Calculated properties

crystal & symmetry & case & theory & remark & volume [Å³/atom] & expt. \\
\hline
rocksalt ScSb & Fm$\bar{3}$m & at 1.5 GPa & DFT (PBEsol) & - & 24.0 & ScSb (Fm-3m) at ambient pressure: volume = 25.05 Å³/atom (diffraction) \\
YOs2Si2 & I4/mmm & - & DFT (r2SCAN) & - & 16.7 & - \\
HfSeI$_{2}$ & C2/m & - & DFT (PBE) & - & 42.4 & - \\
Ba-122 (BaFe$_{2}$As$_{2}$) & - & - & DFT (r2SCAN) & doubtful: a missing or small moment may come from starting with too little spin, or none & 19.5 & volume = 20.43 Å³/atom (293 K, diffraction) \\
CsSrHTe & P$\bar{6}$m2 & - & DFT (r2SCAN) & - & 34.8 & - \\
zinc-blende AlP & F-43m & - & WC & - & 20.5 & - \\
Pd$_{4}$PtSnP & Pmma & - & DFT (r2SCAN) & - & 15.7 & - \\
Os & P63/mmc & - & SevenNet-0 (machine-learned potential) & - & 14.4 & volume = 13.98 Å³/atom (diffraction) \\
LaB$_{2}$N$_{2}$ & Cmmm & - & DFT (r2SCAN) & - & 11.4 & - \\
MgNi$_{2}$Be$_{2}$ & I4/mmm & - & DFT (r2SCAN) & - & 11.5 & - \\
MgZnO2 & P3m1 & - & PET-OMat-S (machine-learned potential) & - & 12.3 & - \\
Pb$_{3}$Sb$_{4}$O$_{13}$ & R3m & - & DFT (r2SCAN) & - & 14.4 & - \\
B2 MgLa & Pm$\bar{3}$m & +2% uniaxial strain along [001] & DFT (LDA) & - & 28.9 & unstrained MgLa (Pm-3m): volume = 31.17 Å³/atom (diffraction) \\
BaZn(SeO3)2 & P212121 & - & r2SCANh & - & 16.2 & - \\
rocksalt TiC & Fm$\bar{3}$m & at 3 GPa & DFT (LDA) & - & 9.5 & TiC (Fm-3m) at ambient pressure: volume = 10.13 Å³/atom (diffraction) \\
orthorhombic NiGe & - & -1% uniaxial strain along [001] & PET-MAD-S 1.6 (machine-learned potential) & - & 13.3 & unstrained NiGe (Pnma): volume = 13.40 Å³/atom (diffraction) \\
CoNiSi$_{4}$ & P4/mmm & - & DFT (r2SCAN) & - & 12.6 & - \\
CsAlSiS$_{4}$ & I$\bar{4}$ & - & r2SCAN+rVV10 & - & 27.3 & - \\
gamma-K$_{2}$CO$_{3}$ & - & - & DFT (r2SCAN) & - & 15.5 & volume = 15.66 Å³/atom (diffraction) \\
La$_{2}$CoMnO$_{6}$ & C2/m & - & DFT (PBE) & - & 11.8 & - \\
TlPS$_{3}$ & Immm & - & r2SCAN+rVV10 & - & 24.2 & volume = 24.65 Å³/atom (diffraction) \\
NaLaCdF$_{6}$ & P3 & - & hybrid DFT (HSE06) & - & 13.3 & - \\
TiAl & P4/nmm & 2 + 2 superlattice & MEAM (force field) & - & 16.8 & - \\
Sr$_{2}$Ga$_{3}$SnH$_{3}$ & P3m1 & - & r2SCAN+rVV10 & - & 18.2 & - \\